DFT results

## BiSbF<sub>6</sub> in Pm
r²SCAN results
volume per atom: 15.4 Å³ per atom

## AlCo<sub>2</sub>Ag in P4/mmm
PBEsol results
E<sub>form</sub>: 0.05 eV per atom

## B2 RhAl, 3 GPa
PET-OMAD-S (machine-learned potential) results
remark: without LO-TO splitting
top zone-centre optical mode: 291 1/cm

## SnHfSSe3, sheet
HSE06 results
calculated band gap: 0.50 eV

## Ni4BeAs in P21/m
PBE results
ρ: 8.05 g/cc
energy above the convex hull of competing phases: 39 meV/atom
E<sub>coh</sub> per atom: 4.54 eV per atom
electronic density of states at the Fermi level N(E<sub>F</sub>): 0.43 per eV per atom

## Cs2Bi2Al2O7 in P-3m1
HSE06 results
calculated band gap: 4.79 eV

## wurtzite MgSe in P63mc
r²SCAN results
remark: doubtful: it includes the strain energy of another functional's geometry
E<sub>form</sub>: -1.47 eV per atom
measured: MgSe (phase not stated): formation enthalpy = -65.2 kcal/mol (298 K)

## TiNbO<sub>3</sub>N in P-1
r²SCAN results
high-frequency dielectric constant: 8.15
lowest zone-centre optical mode frequency: 141 1/cm
ω<sub>max</sub>(Γ) with LO–TO splitting: 816 1/cm
lowest IR-active phonon frequency: 205 1/cm
static birefringence: 1.21

## Ba3SnS4 in Pm-3m
r²SCAN+rVV10 results
ρ: 4.45 g/cc
energy above the convex hull of competing phases: 85 meV/atom
E<sub>coh</sub> per atom: 4.71 eV per atom

## Li2GeTeO6 in R3
r²SCAN results
ρ: 4.96 g/cc
energy above the convex hull of competing phases: -19 meV/atom
E<sub>coh</sub> per atom: 4.38 eV per atom

## NaAg2 in Fd-3m, +0.5% biaxial strain in the (001) plane
r²SCAN results
out-of-plane (c-axis) ρλ product: 13.61 10⁻¹⁶ Ω m²

## InGaSeTe in R3m, sheet, 3L
HSE06@PBE results
calculated direct band gap: 1.341 eV

## LiBiF4 in I41/a
r²SCAN+rVV10 results
volume per atom: 12.8 Å³ per atom
measured: volume = 13.25 Å³/atom (diffraction)

## BaPbTi2O6 in Amm2
r²SCAN results
volume per atom: 12.8 Å³ per atom

## MgIn<sub>2</sub>Se<sub>2</sub>S<sub>2</sub> in R-3m
r²SCAN+rVV10 results
ρ: 4.43 g/cc
energy above the convex hull of competing phases: 9 meV/atom
E<sub>coh</sub> per atom: 3.65 eV per atom

## NiMo2O7 in C2/c
r²SCAN results
ρ: 5.34 g/cc
E<sub>coh</sub> per atom: 5.50 eV per atom

## Y<sub>3</sub>Al in Pm-3m
PBE results
volume per atom: 27.3 Å³ per atom

## Ge<sub>2</sub>SbBiSe<sub>5</sub>, sheet, two monolayers stacked with a 180° twist, selenium above deeper-lying selenium
rev-vdW-DF2 results
calculated direct band gap: 0.375 eV

## NbMoCN in P3m1
PET-OMat-S (machine-learned potential) results
remark: without LO-TO splitting
top zone-centre optical mode: 584 1/cm

## NaCoRuCl6 in P312
r²SCANh results
E<sub>g</sub> (r2SCANh): 1.63 eV
minimum direct gap minus fundamental gap from r2SCANh: 0.01 eV

## MnFeCoNi in F-43m
r²SCAN results
largest local moment: 3.61 Bohr magnetons
saturation magnetisation μ_0M_s: 2.35 T
Fermi-level spin polarization magnitude: 48 %
energy gain of the FM state over the most stable alternative spin configuration: 196 meV per magnetic atom
measured: MnFeCoNi (fcc, Fm-3m): saturation moment per atom = 0.19 μB (as-cast, not at 0 K)

## Cs<sub>2</sub>AgInAs<sub>2</sub> in Pmma
r²SCAN+rVV10 results
net magnetic moment μ: 0.00 μB per atom

## BaIn<sub>2</sub>As<sub>2</sub> in P6<sub>3</sub>/mmc
HSE06 results
E<sub>form</sub>: -0.74 eV per atom

## Dy<sub>3</sub>InN in Pm-3m
a learned potential, Reuss's bound at 300 K, on a structure that the potential relaxed and DFT didn't results
Reuss-averaged bulk modulus B<sub>R</sub> at 300 K (ML potential): 93.8 GPa

## Ti<sub>2</sub>TaC<sub>2</sub>N in P-3m1
PET-OMAD-S (machine-learned potential) results
K<sub>0</sub>: 267 GPa

## Y3InB in Pm-3m
r²SCAN results
E<sub>form</sub>: -0.40 eV per atom

## VS2 in R-3m
PBE+D3(BJ) results
E<sub>form</sub>: -0.97 eV per atom

## Li5V3O8 in F222
r²SCAN+rVV10 results
ρ: 3.95 g/cc
E<sub>coh</sub> per atom: 5.41 eV per atom

## Mg<sub>2</sub>Al<sub>2</sub>Se<sub>5</sub> in P-3m1
HSE06 results
calculated band gap: 2.06 eV

## BiAu<sub>2</sub>InO<sub>4</sub> in C2/c
HSE06 results
calculated smallest direct gap: 2.40 eV

## BaAlSiH in P3m1
PBE+D3 results
calculated direct band gap: 1.336 eV

## HgCdSbBr in Pmma
r²SCAN+D4 results
conduction-band density of states effective mass: 0.29 m0
minimum interband spacing to the next-higher band over near-edge electron states: 0.59 eV
smallest principal value of the conduction-band effective mass tensor: 0.11 m0
maximum directional electron effective mass: 1.07 m0
vertical energy gap from the conduction band edge to the next band up: 0.77 eV
valence-band DOS effective mass: 0.78 m0